First-principles data

Task: estimate the r²SCAN result for orthorhombic ordered Hf₀.₂₅Ti₀.₇₅(100) surface in #44 (9.0 Å slab).
Answer: electron work function 3.27 eV

Task: estimate the r²SCAN result for rhombohedral K₂Sn₂O₃.
Answer: mean atomic volume 21.3 Å3/atom
Experiment gives it a volume of 21.28 Å³/atom (diffraction).

Task: estimate the PBEsol, from the optical spectrum result for cubic YPd₂Al in #225 (wavelength: 633, thickness: 10).
Answer: plasma frequency of the Drude term 5.69 eV

Task: estimate the r²SCAN result for hexagonal Mn₃Cu₃SiP₂ in #189.
Answer: formation enthalpy -0.31 eV per atom

Q: What does r²SCAN give for MoBeSi in P4/nmm?
A: The formation enthalpy is 0.18 eV per atom.

Task: estimate the MACE-MPA-0+D3(BJ) (machine-learned potential) result for a sheet of 3R-MoSSe in R3m (2 layers).
Answer: cleaving energy 0.58 J/m²

Q: What does r²SCAN+rVV10 give for monoclinic Cs₂B₂S₃O₁₃ in #14?
A: The theoretical density is 3.37 g/cm3, the decomposition energy ΔEd (compound minus competing phases) is -12 meV atom⁻¹ and the atomisation energy per atom is 4.98 eV per atom.

Q: What does PBEsol give for Al2PAs in P3m1 (+3.6% biaxial strain in the (0001) plane)?
A: The isotropic aggregate VS is 3.701 km/s and the Debye temperature from elastic constants is 430.6 K.

Q: What does r²SCAN+rVV10 give for hexagonal Ra₂SrI₆ in #189?
A: The formation enthalpy is -2.03 eV per atom.

Task: estimate the r²SCAN result for monoclinic Li₂Fe₅O₈ in #12.
Answer: theoretical density 4.69 g/cm3, atomisation energy per atom 4.98 eV per atom and total DOS at the Fermi energy 0.23 per eV per atom

Q: What does r²SCAN give for monoclinic K₄Cu₄AlF₁₅ in #11?
A: The computed electronic band gap is 1.14 eV.

Task: estimate the HSE06 result for trigonal MgNbS₂Cl in #156.
Answer: computed smallest direct gap 1.75 eV

Q: What does r²SCAN+rVV10 give for orthorhombic Cu₂MnSiS₄ in #31?
A: The formation enthalpy is -0.71 eV per atom.

Task: estimate the r²SCAN+rVV10 result for CaRh2B2 in Fddd.
Answer: mean atomic volume 14.3 Å3/atom
As measured, it has a volume of 14.29 Å³/atom (diffraction).

Q: What does PET-OMat-S+D3(BJ) (machine-learned potential) give for a sheet of ScAsSe2Te in R3m (1 layer)?
A: The cleaving energy is 0.61 J/m².

Task: estimate the HSE06, of the electrons alone, at long wavelengths result for LiBi2SbO6 in R3.
Answer: optical birefringence 0.035 and optical index n 2.130

Task: estimate the MACE-MPA-0+D3(BJ) (machine-learned potential) result for a sheet of Ag4BrClI2 in I4mm (2 layers).
Answer: cleaving energy 0.30 J/m²

Task: estimate the r²SCAN result for hexagonal CsBaTa₂S₆ in #174.
Answer: theoretical density 5.28 g/cm3, decomposition energy ΔEd (compound minus competing phases) 18 meV atom⁻¹ and atomisation energy per atom 5.21 eV per atom

Task: estimate the r²SCAN result for trigonal Li₂TiF₆ in #162.
Answer: net spin moment 0.00 μB per atom

Q: What does optB88-vdW give for rhombohedral ordered ZnS₀.₈Se₀.₂(112̄0) surface in #160 (3.8 Å slab)?
A: The surface IP is 6.26 eV.

Q: What does vdW-DF-cx give for cubic SrF₂ ((110)-plane biaxial strain: +1.5%)?
A: The computed electronic band gap is 6.90 eV.

Q: What does PBEsol give for wurtzite CdSe in #186 (under 2 GPa)?
A: The hole eff. mass (directional harmonic avg.) is 0.174 m_e.
Measurements on CdSe (P63mc) at ambient pressure find a hole mass of 0.6 m_e (density-of-states).

Q: What does HSE06@PBE give for cubic Be₂C in #225?
A: The computed electronic band gap is 1.92 eV.

Task: estimate the r²SCAN+rVV10 result for trigonal PtTeS in #156.
Answer: formation enthalpy -0.38 eV per atom